Simulation summary

r2SCAN+U predicts that Tl2UBr2Cl4 (C2/m) has an electron density-of-states effective mass of 18 m_0, an effective conduction band density of states (300 K) of 1.9e+21 cm⁻³, a splitting between the lowest CB and the next like-spin CB of 0.36 eV, an energy of the opposite-spin conduction band minimum above the CBM of 0.95 eV, a hole effective mass of 8.4 m_0 and a DOS effective mass m*$_{DOS}$ (holes) of 5.6 m_0.
r2SCAN+rVV10 gives amorphous Nb53Ta47 oxide (remark: a learned potential made the glass; the cells have voids) a harmonic specific heat at 500 K of 0.440 kJ/(kg K) and a harmonic specific heat at 600 K of 0.456 kJ/(kg K).
DFT-r2SCAN gives Y6SiP2S3 (C2/m) an electronic DOS at the Fermi energy of 0.25 per eV per atom.
PET-OMAD-S (machine-learned potential) predicts that ZrPd3 (Pm-3m) (on the lattice of YPd3) has a modulus of rigidity (Hill average) of 67.35 GPa, a Young's modulus (Voigt–Reuss–Hill average) of 172.3 GPa, an elastic modulus C$_{11}$ of 206.8 GPa, an elastic modulus C$_{12}$ of 92.00 GPa, an elastic modulus C$_{44}$ of 74.96 GPa and a Poisson's ratio (Hill) of 0.280.
r2SCAN with HSE06 band edges predicts that Vac$_\text{N}$ in ordered Sc$_{0.5}$Al$_{0.5}$N (Pmc2$_1$, orthorhombic) (at (0, 0.18, 0.56) on Wyckoff site 2a, growth optimized to form this defect) has a charge-state +3 formation energy (E$_F$ at the VB maximum) of -3.39 eV, a charge-state +2 formation energy (E$_F$ at the VB maximum) of -2.68 eV, a charge-state +1 formation energy (E$_F$ at the VB maximum) of -1.35 eV, a charge-state 0 formation energy (E$_F$ at the VB maximum) of 1.46 eV, a charge-state -1 formation energy (E$_F$ at the VB maximum) of 4.65 eV and a charge-state -2 formation energy (E$_F$ at the VB maximum) of 8.75 eV.
DFT-r2SCAN predicts that Gd2MoO6 (C2/c) has a C44 of 51.9 GPa, a C55 of 63.6 GPa, a C66 of 38.5 GPa, a C15 of 17.6 GPa, a C25 of 4.8 GPa and a C35 of 8.9 GPa.
LAK gives γ-Si3N4 (Fd-3m) (+1.6% uniaxial strain along [110], other dimensions held) a calculated bandgap of 4.20 eV. Experiment gives unstrained Si3N4 (Fd-3m) a band gap of 4.85 eV (powder, soft X-ray emission and absorption).
DFT-r2SCAN gives Y6NiZn5 (Cmmm) a first-neighbor distance r(Y–Ni) of 2.99 angstrom and a first-neighbor distance r(Y–Zn) of 3.02 angstrom.
r2SCAN+rVV10 predicts that C$_{10}$H$_{20}$Cl$_3$NbO$_2$ (P-1, triclinic) has a formation energy of -0.38 eV atom⁻¹.
DFT-r2SCAN predicts that the (0001) surface of O1 Ti3 (P312, trigonal) (terminated by half a layer of O over 3 Ti) has an outward shift δz of outer O atoms with respect to mid-slab of -0.26 angstrom.
r2SCAN+rVV10 predicts that amorphous Si$_{0.731}$N$_{0.269}$:H (7 at.% H, mass density 2.479 g cm⁻³) (remark: a learned potential made the glass) has a Young's modulus E of 136.067 GPa, an average number of nearest neighbors per atom of 3.716, a mean bond length of 2.095 angstrom, a formation energy relative to the pure elements of -0.272 eV atom⁻¹ and a scalar pressure of -0.293 GPa.
r2SCAN+rVV10 gives CsBaVS4 (P21/m) a Cs 5p electron count per atom (filled states) of 6.0, a VBM-referenced center of mass of the occupied Cs 5p partial DOS of -7.37 eV, a Ba 5p electron count per atom (filled states) of 6.0, a VBM-referenced center of mass of the occupied Ba 5p partial DOS of -12.01 eV, a V 3d electron count per atom (filled states) of 3.7 and a VBM-referenced center of mass of the occupied V 3d partial DOS of -2.35 eV.